First-principles data

Al2Ti6O [Fm-3m]
functional: PBEsol
computed VBM–CBM gap: 0.0 eV

BiAgSeF2 [Cmcm]
functional: r2SCAN
average Ag Bader charge: 0.31 e
average Bi Bader charge: 1.89 e
average Se Bader charge: -0.62 e
average F Bader charge: -0.79 e

ZrY2Cs3Te6 [C2/m]
functional: r²SCAN+rVV10
heat of formation: -1.5 eV atom⁻¹

Ru4NbWTi2 [P4/mmm]
functional: MACE-MPA-0 (machine-learned potential)
remark: doubtful: the cell is unstable against strain in DFT
G_Hill: 44.12 GPa
VRH Young's modulus: 124.0 GPa
elastic stiffness c11: 293.1 GPa
elastic stiffness c12: 164.3 GPa
elastic stiffness c13: 207.6 GPa
elastic stiffness c33: 230.6 GPa

wurtzite GaP
functional: HSE06
heat of formation: -0.5 eV atom⁻¹
expt.: GaP (F-43m): formation enthalpy -103 kJ/mol (from red phosphorus, at 298 K, by solution calorimetry in liquid tin)

AuNa2Sb [Cmcm]
functional: r²SCAN+rVV10 shifted to the HSE06 gap
long-wavelength refractive index: 3.78
high-frequency dielectric constant: 14.3
optical constant n at 589 nm: 4.19
static electronic birefringence: 1.696
birefringence value (Δn) at λ = 589 nm: 2.511
photon energy hν at the 1 per micron onset of direct absorption: 1.02 eV

Ag4AuCu [C2/m]
functional: r2SCAN
softest optical mode frequency at q = 0 (negative if unstable): 56.81 cm^-1

Mn2PdB [Cmcm]
functional: PET-OMat-S (machine-learned potential)
remark: not the ground state
G_Hill: 77.31 GPa
VRH Young's modulus: 201.1 GPa
polycrystalline Poisson's ratio ν (Hill average): 0.300
polycrystalline longitudinal sound velocity: 5.638 km/s
polycrystalline transverse sound velocity: 3.012 km/s
Debye temperature ΘD from the average sound velocity: 449.5 K